Computed values

monoclinic Ba2Co(PO4)2 (space group P21/c)
functional: r2SCAN+U shifted to the HSE06 gap
n(0): 1.69
electronic dielectric constant: 2.85
589 nm refractive index: 1.70
Δn (long-wavelength limit): 0.009
birefringence at 589 nm: 0.010
Abbe number: 62

crystalline HfZrC2 on amorphous HfO2 with 2 O/nm² between them
functional: DFT (r2SCAN)
remark: a learned potential made the glass; this method failed its lab check
effective work function (EWF): 3.416 eV

La(CN2)F (space group Cmcm)
functional: DFT (r2SCAN)
La phonon band center: 128 cm⁻¹
C phonon band center: 876 cm⁻¹
N phonon band center: 581 cm⁻¹
F phonon band center: 213 cm⁻¹

calcium ferrite-type CaAl2O4 (space group Pnma)
functional: DFT (r2SCAN)
D_calc: 4.00 g/cm³
formation energy ΔEcp relative to the most competing phases: 32 meV atom⁻¹
cohesive energy: 6.24 eV atom⁻¹
measured: CaAl2O4 (P21/c): density 2.98 g/cm³ (printed as relative density)

tetragonal Sc3ZrNi2 (space group P4/mmm)
functional: PBEsol+DMFT
largest long-lived d-shell local moment in the paramagnetic state: 0.084 μ_B
largest equal-time local magnetic moment of any d shell: 1.002 μ_B
quasiparticle mass enhancement: 1.090

tetragonal EuCuSF (space group P4/nmm)
functional: SevenNet-l3i5 (machine-learned potential)
cell volume per atom: 17 Å³/atom
measured: volume 16.85 Å³/atom (diffraction)

hexagonal LiBa2AgAs2 (space group P-6m2)
functional: PBEsol0
calculated minimum direct band gap: 1.807 eV

tetragonal Pd7SnSb2Te2 (space group I4/mmm)
functional: DFT (r2SCAN)
cell volume per atom: 21 Å³/atom

monoclinic SrCa4O5 (space group C2/m), Ca interstitial (Ca_i), growth conditions giving the lowest defect formation energy
functional: r2SCAN with HSE06 band edges
formation energy with the Fermi level at midgap: 3.48 eV

Fm-3m NaBr(110)/F-43m InP(110), fit 2
functional: r2SCAN+rVV10
W_sep: 0.693 J/m²
shortest distance across the interface: 2.84 Å
interface dipole Δ: -0.891 eV

tetragonal V2MnCo9 (space group P4/mmm)
functional: DFT (r2SCAN)
V 3d electron count per atom (filled states): 3.9
centre of gravity of the occupied V 3d states with respect to the Fermi energy: -2.85 eV
Mn 3d electron count per atom (filled states): 5.8
centre of gravity of the occupied Mn 3d states with respect to the Fermi energy: -2.32 eV
Co 3d electron count per atom (filled states): 7.8
centre of gravity of the occupied Co 3d states with respect to the Fermi energy: -2.65 eV

trigonal Cs2LiPuBr6 (space group P-3m1)
functional: r2SCAN+rVV10
formation energy from the elements: -2.0 eV atom⁻¹

cubic HfMnCo2 (space group Fm-3m)
functional: DFT (r2SCAN)
total magnetic moment per atom: 1.3 μB per atom

Cs2UO2Cl4 (space group C2/m), +0.75% biaxial strain in the (001) plane
functional: DFT (r2SCAN)
remark: without LO-TO splitting
highest-frequency Γ mode without LO–TO splitting: 911 cm⁻¹
measured: unstrained Cs2UO2Cl4 (C2/m): highest zone-centre phonon 922 cm⁻¹ (infrared spectroscopy)

Tb3Cu4Si4 (space group Immm)
functional: DFT (r2SCAN)
resistivity temperature coefficient α at 300 K: 0.37 % per K
specific electrical resistance at 77 K: 3.1 μΩ-cm
resistivity of a 8 nm nanowire along the most favorable of the three axes at 300 K: 32 μΩ-cm
current-weighted MFP at 300 K: 15 nm
τ_Drude (300 K): 23 fs
electronic thermal conductivity from the Wiedemann–Franz law at 300 K: 35 W/mK

orthorhombic Ba2Sr6Mg (space group Immm)
functional: PET-MAD-S 1.6 (machine-learned potential)
bulk elastic modulus: 14 GPa

AgPu4O12 (space group P-1)
functional: r2SCAN+U
mean Bader basin volume V_Bader of Ag: 15.1 Å³
mean Bader basin volume V_Bader of Pu: 15.7 Å³
mean Bader basin volume V_Bader of O: 15.9 Å³

rhombohedral Mg2Ga13 (space group R-3m)
functional: DFT (r2SCAN)
zz component of the Mg electric-field-gradient tensor in its principal axis system: -1.05 ×10²¹ V/m²
EFG asymmetry parameter η at the Mg site: 0.00
Mg quadrupolar coupling constant CQ (absolute value): 5.07 MHz
highest Mg NQR frequency: 1.52 MHz

BaSmAgS3 (space group Cmcm)
functional: r2SCAN+rVV10
splitting of the top two valence bands: 0.01 eV

cubic Ac2CoMnO6 (space group Fm-3m)
functional: r2SCAN+U
Mn quadrupolar coupling constant CQ (absolute value): 0.064 MHz
highest Mn NQR frequency: 0.019 MHz
zz component of the Ac electric-field-gradient tensor in its principal axis system: 1.43 ×10²¹ V/m²
EFG asymmetry parameter η at the Ac site: 0.00
zz component of the O electric-field-gradient tensor in its principal axis system: 7.05 ×10²¹ V/m²
EFG asymmetry parameter η at the O site: 0.08

tetragonal Sc2Ru5InSi2 (space group P4/mbm)
functional: DFT (r2SCAN)
Sc 3d projected DOS at the Fermi level (states/eV per Sc atom): 0.31
Ru 4d projected DOS at the Fermi level (states/eV per Ru atom): 0.93
In 5s projected DOS at the Fermi level (states/eV per In atom): 0.014
In 5p projected DOS at the Fermi level (states/eV per In atom): 0.19
Si 3p projected DOS at the Fermi level (states/eV per Si atom): 0.11

ScF3 (space group Pm-3m)
functional: HSE06+D3
electronic dielectric constant: 2.02

triclinic Nd2W2O7(TeO3)2 (space group P-1)
functional: DFT (r2SCAN)
formation energy from the elements: -2.4 eV atom⁻¹

trigonal Ba3ZnRu2O9 (space group P-3m1)
functional: DFT (r2SCAN)
ratio of bulk modulus to shear modulus: 2.06
longitudinal acoustic velocity: 5.96 km/s
transverse speed of sound: 3.24 km/s
Debye velocity: 3.61 km/s
Debye temperature (ΘD): 456 K
minimum phonon thermal conductivity: 1.2 W/mK
measured: Ba3ZnRu2O9 (P63/mmc): Debye temperature 390 K (polycrystal, calorimetric, heat capacity)